{"formula": "antifluorite Rb2Se", "expt.": "volume = 42.97 Å³/atom (diffraction)", "xc": "DFT (PBEsol)", "volume [Å³ per atom]": 42.0}
{"formula": "YTeCl", "sg": "C2/m", "xc": "r²SCAN+rVV10", "formation energy [eV per atom]": -2.05}
{"formula": "ordered NaCd0.5Zn0.5F3", "sg": "R3", "xc": "DFT (r2SCAN)", "volume [Å³ per atom]": 13.2}
{"formula": "CsNaNiP2", "sg": "Cmcm", "xc": "DFT (r2SCAN)", "calculated band gap [eV]": 0.79}
{"formula": "NaAcS2", "sg": "I41/amd", "xc": "hybrid DFT (HSE06)", "calculated least direct gap [eV]": 3.67}
{"formula": "KAuI3", "sg": "C2/m", "expt.": "KAuI3 (P21/c): volume = 39.01 Å³/atom (diffraction)", "xc": "r²SCAN+rVV10", "volume [Å³ per atom]": 38.6}
{"formula": "SiSn", "sg": "P-6m2", "case": "-1.6% biaxial strain in the (0001) plane", "xc": "GW (G0W0@PBE)", "calculated smallest direct gap [eV]": 0.765}
{"formula": "NaFe2Ge2", "sg": "I4/mmm", "xc": "DFT (PBE)", "largest atomic moment [μB]": 1.75, "magnetisation [T]": 0.46, "size of the spin polarisation at Fermi level [%]": 37, "lead of parallel spins over the best other order [meV per magnetic atom]": 23}